Simulation summary

At the PET-OMat-S (machine-learned potential) level, tetragonal ScNiC₂ (P4/nmm, No. 129) shows an atomic volume of 10.3 Å3/atom.

At the r2SCAN+rVV10 level, tetragonal AgInSiSe₄ (I-4, No. 82) shows an atomic volume of 25.4 Å3/atom.

According to HSE06+D3, C2N2S3 (Pnma) (at 2 GPa) has an atomic volume of 17.5 Å3/atom. When C2N2S3 (Pnma) at ambient pressure is measured, the volume is 19.37 Å³/atom (diffraction).

According to PBEsol, tetragonal FePtNi₂ (P4/mmm, No. 123) has an atomic volume of 12.0 Å3/atom.